Computed values

formula  space group  functional  estimated Stokes shift of Ce³⁺ [eV]  estimated width of each of Ce³⁺'s two emission bands at 300 K [meV]
Rb2Y3BO4N2  R-3m  an estimate of Ce³⁺'s light (PBEsol ΔSCF and a learned potential's force constants)  0.23  206